According to r2SCAN+rVV10, Ca(SCN)2·2H2O in Pnma has a first-neighbor distance r(O–H) of 0.98 Å, a first-neighbor distance r(C–N) of 1.17 Å, a first-neighbor distance r(C–S) of 1.63 Å and a first-neighbor distance r(Ca–N) of 2.37 Å. According to AFQMC, InAsS4 in I-4 has a cohesive energy of 3.277 eV atom⁻¹. According to r²SCAN, RuIrGa2 in P4/mmm has an imaginary dielectric function ε_2 (interband only) at 3 eV of 12 and an imaginary dielectric function ε_2 (interband only) at 5 eV of 7.0. At the r²SCAN level, the 193Ir Mössbauer spectrum of Mg2NiIr3Si4 in P-4m2 shows a mean isomer shift δ with respect to metallic iridium of 1.19 mm/s. According to PBEsol, NiAs-type MgTe in P63/mmc has a V/N of 25.8 Å³ per atom. As measured, MgTe (P63mc) has a volume of 32.42 Å³/atom (diffraction). According to HSE06, a phosphorus–vacancy defect pair (P_N–v_Ga) in alpha-GaN (remark: P_N–v_Ga(0) can rearrange into a lower defect; P_N–v_Ga can rearrange into a lower defect; shallow levels aren't counted) has a highest thermodynamically stable charge state of 0 e. At the r2SCAN+U+rVV10 level, Cs2InVBr6 in Fm-3m shows a ΔE_f of -1.42 eV atom⁻¹. According to r2SCAN-L, SnGe3 in P-4m2 has an electronic DOS in a window of about ±0.2 eV centered on the Fermi energy of 0.038 states/eV per atom. According to rev-vdW-DF2, a neutral magnesium vacancy defect (v_Mg) (12-fold site) in MgPd4As2 in P1 (28-atom cell, from the pure elements) (remark: doubtful: it includes the strain energy of another functional's geometry) has a formation enthalpy of 1.52 eV. According to r2SCAN+D3(BJ), Ag15P4S16Cl3 in I-43d (-1.5% biaxial strain in the (110) plane) (remark: doubtful: the cells may differ in a second way, such as a distortion that only some of them made, so their differences needn't come from the stated change) has a V/N of 21.1 Å³ per atom. Measurements on unstrained Ag15P4S16Cl3 (I-43d) find a volume of 21.49 Å³/atom (diffraction). According to optB88-vdW, a (0001)-oriented Co2Sn3 surface in P63/mmc (18.9 Å film) (remark: doubtful: it includes the strain energy of another functional's geometry) has a surface energy of 0.79 J/m². At the r2SCAN+rVV10 level, C4H14N2O6P2Zn2 in P21/c shows a density of states effective mass for electrons of 2.1 m_0, a N_c at 300 K of 7.7e+19 per cm³, a spacing of the two lowest CBs of 0.77 eV, a m_h* of 9.4 m_0, a hole density-of-states effective mass of 9.1 m_0 and an effective density of states in the valence band at 300 K of 6.9e+20 per cm³. According to r²SCAN, La4AgAl in P4/mmm has an Ag magnetic moment of -0.04 Bohr magnetons and an Al magnetic moment of -0.04 Bohr magnetons. At the HSE06 level, Zn on Ga's site in β-Ga2Se3 in Cc (site 4a at 0 0.09 0) (remark: further charges may be stable) shows an ε(0/-) − E_v of 0.33 eV and an E_c − ε(0/-) of 1.78 eV. According to r2SCAN+rVV10, CuBC4N4 in P-43m has a calculated band gap E_g of 3.47 eV. At the PBEsol level, a neutral gallium antisite on the indium site (Ga_In) in InGaAs2 in P-4m2 (32-atom cell, from the pure elements) shows a formation enthalpy of -0.23 eV. According to r2SCAN+U+rVV10, Rb3Hg2MnCl9 in P-3m1 has a basal-plane hole effective mass of 0.56 m_0 and a hole effective mass along c of 0.58 m_0. According to r2SCAN+rVV10, C14H10Cl2N2O in P-1 has a ΔE_f of -0.09 eV atom⁻¹. According to vdW-DF3-opt2, 1T-TiS2 in P-3m1 has a ρ_calc of 3.34 g/cm3, an energy above the lowest-energy combination of other phases of -17 meV per atom and an electronic DOS g(E_F) of 0.16 per eV per atom. Measurements on TiS2 (P-3m1) find a density of 3.22 g/cm³ (approximate). According to HSE06, Pm4SmN5 in I4 (remark: 4f levels left out) has a calculated min. direct gap of 0.81 eV. At the r2SCAN+rVV10 level, SmTbGeCl2 in P3m1 shows a basal-plane hole effective mass of 0.68 m_0 and a hole effective mass along c of 13 m_0. According to r2SCAN+U, PbVO3 in P4mm (at 300 K) has an upper cut-off frequency enclosing 50% of the integrated spectral thermal conductivity κ(ω) for 100 nm grains of 62 1/cm and an upper cut-off frequency enclosing 90% of the integrated spectral thermal conductivity κ(ω) for 100 nm grains of 331 1/cm. According to r2SCAN + SOC, BaAg2SnSeS3 in P1 (remark: The undoped crystal's own electrons and holes change the coefficient by 10 μV/K or more up to 10¹⁸ per cm³ at 900 K, and the second set's often at heavier doping and lower temperature too. Those values hang on the gap, and on giving electrons and holes the same relaxation time. r2SCAN usually makes a gap too narrow. HSE06 gives these bands a gap of 1.21 eV) has an undoped Seebeck coefficient along the best-conducting direction at 600 K of -173 uV/K, an undoped Seebeck coefficient along the best-conducting direction at 900 K of -103 uV/K, a 600 K undoped thermopower along the axis of second-highest σ of 3 uV/K, a 900 K undoped thermopower along the axis of second-highest σ of 42 uV/K, an intrinsic thermopower along the third most conductive direction at 600 K of -164 uV/K and an intrinsic thermopower along the third most conductive direction at 900 K of -104 uV/K. According to r²SCAN, Ca3Co2Ga3 in C2/m has a V/N of 21.3 Å³ per atom. At the r2SCAN+rVV10 level, In2Hf3Se6 in C2/m shows a DOS at the Fermi level (SOC included) of 0.36 per eV per atom. At the r²SCAN level, Fe4Pt2Pd2Ni in C2/m shows a V/N of 13.5 Å³ per atom. At the r²SCAN level, Ba(SCN)Cl in P21/m shows a valence-band separation E_v1 − E_v2 of 0.01 eV. According to r2SCAN+rVV10, a Ni2In3(10-10)/CaAl4O7(100) stack has a shortest interatomic distance across the interface of 1.90 Å and an interface dipole potential step ΔV of 1.07 eV. At the r²SCAN level, EuPdTl2 in Cmcm shows a density of states at the Fermi energy of 0.62 per eV per atom. According to r²SCAN, TiNi7 in P-6m2 has an imaginary dielectric function ε_2 (interband only) at 0.5 eV of 99, an imaginary dielectric function ε_2 (interband only) at 0.75 eV of 69, an imaginary dielectric function ε_2 (interband only) at 1 eV of 52, an imaginary dielectric function ε_2 (interband only) at 1.25 eV of 39, an imaginary dielectric function ε_2 (interband only) at 1.5 eV of 32 and an imaginary dielectric function ε_2 (interband only) at 2 eV of 26. At the r²SCAN level, La2Pd4AgGa3 in P-4m2 shows a bulk elastic modulus of 95 GPa. According to PBEsol, Mg3La3CoPd2 in P-62m has a ΔE_f of -0.41 eV atom⁻¹.